lithium silicofluoride [R3, no. 146]
functional: hybrid DFT (HSE06)
calculated lowest direct bandgap: 11.05 eV

TlAg(CN)2 [P4/mmm, no. 123]
functional: hybrid DFT (HSE06)
calculated lowest direct bandgap: 3.24 eV

cadmium hexafluorozirconate [Fm-3m, no. 225]
functional: hybrid DFT (HSE06)
calculated lowest direct bandgap: 8.60 eV

higher manganese silicide Mn4Si7
functional: DFT (r2SCAN)
calculated lowest direct bandgap: 1.07 eV
experimental value: Mn4Si7 (P-4c2): smallest direct gap = 0.9 eV (film, optical absorption)

LuBN2 [R-3m, no. 166]
functional: hybrid DFT (HSE06)
calculated lowest direct bandgap: 4.65 eV

Sr2CaC3S [P21], no spin
functional: DFT (r2SCAN)
calculated lowest direct bandgap: 1.29 eV

ordered Cs0.5K0.5Au [C2/c, no. 15]
functional: hybrid DFT (HSE06)
calculated lowest direct bandgap: 1.51 eV

KBaPS4 [Pnma, no. 62]
functional: hybrid DFT (HSE06)
calculated lowest direct bandgap: 3.30 eV

strontium diiodide [Pnma, no. 62]
functional: HSE06+D3
calculated lowest direct bandgap: 4.60 eV
density: 4.69 g/cc
energy relative to competing phases: -694 meV per atom
experimental value: SrI2 (Pbca): density = 4.55 g/cm³

ZnSn2Cl6 [P21/c]
functional: hybrid DFT (HSE06)
calculated lowest direct bandgap: 4.20 eV

Rb2LiTlF6 [Fm-3m]
functional: hybrid DFT (HSE06)
calculated lowest direct bandgap: 5.55 eV
calculated Eg^SOC: 5.53 eV
density: 5.23 g/cc
energy relative to competing phases: 8 meV per atom

SrGa2SiS6 [P1, no. 1]
functional: hybrid DFT (HSE06)
calculated lowest direct bandgap: 3.94 eV